Simulation summary

DFT (r2SCAN) gives FeAl2Si [P2_1/c, no. 14] (spin polarisation off) a density ρ of 4.25 g cm⁻³, a cohesive energy E_c of 4.29 eV per atom and a total density of states (TDOS) at E_F of 0.315 per eV per atom.
DFT (r2SCAN) predicts that La3Pd6Ag2 [Im-3m, no. 229] has a n(La 5d) per atom summed over filled states of 2.1, a centre of gravity of the occupied La 5d states with respect to the Fermi energy of -2.46 eV, a n(La 4f) per atom summed over filled states of 0.2, a centre of gravity of the occupied La 4f states with respect to the Fermi energy of -2.65 eV, a n(Pd 4d) per atom summed over filled states of 9.3 and a centre of gravity of the occupied Pd 4d states with respect to the Fermi energy of -2.92 eV.
r2SCAN+U gives GdVO3 [P-1, no. 2] (remark: without LO-TO splitting) a highest Γ-point phonon frequency of 635 1/cm.
PBEsol+DMFT predicts that spinel nickel germanate (at p = 4 GPa) has a maximum long-time d-shell magnetic moment in the paramagnetic phase of 1.869 μ_B and a maximum instantaneous local moment of a d shell of 1.904 μ_B.
PBEsol+DMFT predicts that CaCrH6 [R-3] has a maximum long-time d-shell magnetic moment in the paramagnetic phase of 3.084 μ_B and a maximum instantaneous local moment of a d shell of 3.311 μ_B.
r2SCANh gives Sr16Rh8Ta7AsO48 [I4/m, no. 87] a computed bandgap of 1.93 eV.
DFT (r2SCAN) gives a Mo vacancy next to a N-for-S substitution in 2H-molybdenum disulfide [P6_3/mmc, no. 194] (remark: the host may rearrange around N_S–v_Mo(-2); the host may rearrange around N_S–v_Mo(-3); N_S–v_Mo(-3) may not be converged; N_S–v_Mo can rearrange into a lower defect) a transition level ε(-3/-2) measured from the VBM of 1.01 eV.
r2SCAN+rVV10 with HSE06 band edges predicts that Fm-3m Cs2PbCl6(100) contacted by I4_1md NbP(001) (remark: this method failed a lab check: a barrier's change between two metals on one substrate) has a p-type barrier height of 2.57 eV.
r2SCAN shifted to the HSE06 gap gives Na2Cu2US4 [C2/m] a refractive index at 589 nm normal to the ab plane of 2.34, a refractive index n along [100] at λ = 589 nm of 2.71 and a n_b(589 nm) of 3.00.
DFT-PBEsol predicts that Pt8B3C [P422, no. 89] (at the lattice parameters of Fe8B3C) has a frequency of the lowest Γ-point optical mode (negative values denote imaginary frequencies) of -157.2 1/cm.
DFT-PBEsol predicts that a (010)-oriented Ba8ZnGa2 surface [C2/m, no. 12] (8.6 Å thick film) has a vacuum work function of 2.48 eV.
DFT (r2SCAN) gives TiNi2Ga2 [Pmmn] a volume-normalized absorption cross section of a small nanosphere in water (400–700 nm) of 11 μm²/μm³ and a volume-normalized absorption cross section of a small nanosphere in water (700–1350 nm) of 5.2 μm²/μm³.
As measured, ZnS (R3m) has a = 3.82, c = 28.08 Å (9R) and a density of 4.13 g/cm³ (matraite (3R), calculated from cell for pure ZnS, X-ray). DFT (r2SCAN) gives 9R-zinc sulfide a lattice constant a of 3.808 angstrom, a length of lattice vector c of 28.07 angstrom, a density ρ of 4.132 g cm⁻³ and an average nearest-neighbour interatomic distance of 2.333 angstrom.
r2SCAN+rVV10 predicts that La6Sb2Se3S [C2/m] has a reflectance (λ = 450 nm) of 26 %, a reflectance (λ = 550 nm) of 26 %, a reflectance (λ = 633 nm) of 20 % and a reflectance (λ = 650 nm) of 19 %.
DFT (r2SCAN) predicts that CaMg5Au6 [P2/m] has a stiffness coefficient c44 of 27.9 GPa, a stiffness coefficient c55 of 16.6 GPa, a stiffness coefficient c66 of 40.3 GPa, a stiffness coefficient c15 of -1.1 GPa, a stiffness coefficient c25 of 0.8 GPa and a stiffness coefficient c35 of -0.5 GPa.
r2SCAN+rVV10 predicts that ordered Cs0.5Rb0.375Na0.125Cl [R-3m, no. 166] has a V_zz at the Rb nucleus of 2.44 ×10²¹ V/m², a Rb-site field-gradient asymmetry parameter of 0.65, a Rb quadrupolar coupling constant C_Q (absolute value) of 7.88 MHz, a position of the highest-frequency peak in the rubidium NQR spectrum of 4.21 MHz, a V_zz at the Na nucleus of 0.106 ×10²¹ V/m² and a Na-site field-gradient asymmetry parameter of 0.00.
As measured, TaS2 (Fmm2) has a volume of 35.06 Å³/atom (diffraction). r2SCAN+D3(BJ) gives 1T-TaS2 [P-3m1] a cell volume per atom of 19.3 A^3/atom.
r2SCAN+rVV10 gives a neutral Te vacancy in NaSr3GaAs2Te2 [P2_1/c, no. 14] a change in net magnetic moment per vacancy of 0.00 μ_B.
DFT (r2SCAN) gives Sr2AgAu3Al4 [P-4m2, no. 115] a minimum Au–Al interatomic distance of 2.59 angstrom, a minimum Ag–Al interatomic distance of 2.62 angstrom and a minimum Sr–Au interatomic distance of 3.42 angstrom.
r2SCAN+rVV10 predicts that Rb2TbErTe4 [P2/m, no. 10] has a hole eff. mass (a direction) of 0.37 m_0, an effective mass of holes in the b direction of 0.37 m_0 and a hole effective mass perpendicular to the ab plane of 2.5 m_0.
DFT (r2SCAN) gives K2AlH4F [P4/mmm] a V_zz at the F nucleus of 9.46 ×10²¹ V/m² and a F-site field-gradient asymmetry parameter of 0.00.
Stillinger-Weber (force field) predicts that ordered CdS0.6Te0.4 [Imm2, no. 44] (ε_biax = +0.75% in the (010) plane) has an E_strain of 0.977 meV/atom and a direction-averaged in-plane stress σ_ip (positive for tension) of 0.736 GPa.
DFT (r2SCAN) gives PuPd2Si2 [I4/mmm, no. 139] a largest sphere-integrated spin magnetisation of 4.90 μ_B.
DFT-PBEsol predicts that ordered Sn0.2Ge0.8S0.2Se0.8 [R3m, no. 160] has a lattice constant a of 3.939 angstrom and a length of lattice vector c of 49.77 angstrom.
r2SCAN+rVV10 gives Cs10Te4Se [I4/m] a conduction-band effective mass of 0.34 m_0.
r2SCAN+rVV10 shifted to the HSE06 gap gives Tl2CS3 (thallium(I) trithiocarbonate) [C2/c, no. 15] a static index of refraction (electronic only) of 2.71, an ε_inf of 7.33, a RI at 589 nm of 3.11, a Δn(λ → ∞) of 0.363, a birefringence at a wavelength of 589 nm of 0.582 and a direct absorption edge (α = 1 μm⁻¹) of 2.42 eV.
DFT (r2SCAN) predicts that Rb3Ca4F12 [Im-3, no. 204] has a magnetization of 0.033 T and a spin polarization at E_F of -99 %.
r2SCAN+rVV10 gives Sr2ZnAsP [Cmc2_1, no. 36] (at T = 300 K) a frequency below which phonons contribute 50% of κ_L in 100 nm grains of 66 1/cm and a frequency below which phonons contribute 90% of κ_L in 100 nm grains of 177 1/cm.
r2SCAN+rVV10 predicts that Cs3PaNp2S6 [C2/m, no. 12] has a 6d-projected local density of states at the Fermi level per eV per protactinium atom of 0.42, a 5f-projected local density of states at the Fermi level per eV per protactinium atom of 2.06, a 6d-projected local density of states at the Fermi level per eV per neptunium atom of 0.63, a 5f-projected local density of states at the Fermi level per eV per neptunium atom of 0.44 and a 3p-projected local density of states at the Fermi level per eV per sulfur atom of 0.042.
DFT (r2SCAN) gives Sr2Ni3Ge5 [Ibam, no. 72] an ε_1 at 633 nm of -3.9 and an imaginary part of the dielectric function at 633 nm of 13.
In the lab, NiF2 (P42/mnm) shows a band gap of 9.0 eV. BEEF-vdW gives rutile NiF2 [P42/mnm] a computed minimum vertical gap between the valence and conduction bands of 1.59 eV.
r2SCAN+U predicts that SrNi2Fe2O7 [I4/mmm, no. 139] has a ρλ along the worst axis of 468 ×10⁻¹⁶ Ω m².